Calculated properties

Compound & Symmetry & Case & Functional & Computed band gap E$_{g}$ [eV] & experiment \\
\hline
TiRu$_{2}$Sn & No. 225 & in the ZrRu$_{2}$Sn lattice & hybrid DFT (HSE06) & 0.67 & - \\
vysotskite (PdS) & P42/m & - & hybrid DFT (HSE06) & 0.89 & band gap = 1.6 eV \\
Y$_{3}$Co$_{2}$Cu & No. 123 & - & DFT (r2SCAN) & 0.00 & - \\
TaWV$_{2}$S$_{8}$ & No. 25 & +2.4% (010) biaxial strain & HSE06+D3(BJ) & 0.00 & - \\
zinc telluride & No. 181 & +2.25% [0001] uniaxial strain, lateral dimensions fixed & DD-RSH-CAM & 1.34 & unstrained ZnTe (F-43m): band gap = 2.26 eV (bulk) \\
RbCr(PO$_{4}$)$_{2}$ & No. 147 & - & hybrid DFT (HSE06) & 0.00 & - \\
In3Al2GaN5As & Cm & -1.5% uniaxial strain along [010] & DFT (r2SCAN) & 0.00 & - \\
NaPdTl$_{2}$F$_{6}$ (100) surface & No. 139 & 8.9 Å thick & hybrid DFT (HSE06) & 0.00 & - \\
Li$_{3}$GaP$_{2}$ & No. 72 & - & hybrid DFT (HSE06) & 1.04 & Li3GaP2 (Cmce): band gap = 2.18 eV (powder, UV-Vis reflectance) \\
OsC$_{3}$O$_{3}$I$_{2}$ & No. 12 & - & hybrid DFT (HSE06) & 2.96 & - \\
Li$_{2}$CdSiS$_{2}$Se$_{2}$ & No. 9 & +1.5% (001) biaxial strain & HSE12 & 3.23 & - \\
barium carbonate & No. 160 & +1% (0001) biaxial strain & rev-vdW-DF2 & 4.65 & - \\